- EuGaGe (P63/mmc, Z = 4, 292 K, diffraction): unit-cell volume (measured) 284.2 Å³
- SiO2 (P41212, Z = 4, 296 K, diffraction): unit-cell volume (measured) 171.2 Å³
- Co2ZnO4 (spinel, Fd-3m, Z = 8): unit-cell volume (measured) 536.2 Å³
- RbCuHfS3 (Cmcm, Z = 4, single crystal, 173 K, single-crystal X-ray diffraction): unit-cell volume (measured) 529.3 Å³
- Al8Cu4Nd (Mn12Th type, I4/mmm, Z = 2): unit-cell volume (measured) 397.3 Å³
- Ni3C (R-3c, hexagonal axes, Z = 6): unit-cell volume (measured) 231.9 Å³
- GdNiAl4Ge2 (R-3m, hexagonal axes, 24 atoms per cell, 295 K, powder XRD): unit-cell volume (measured) 450.7 Å³
- PuZn2 (Cu2Mg type, Fd-3m, 24 atoms per cell, Zn-rich limit): unit-cell volume (measured) 464.9 Å³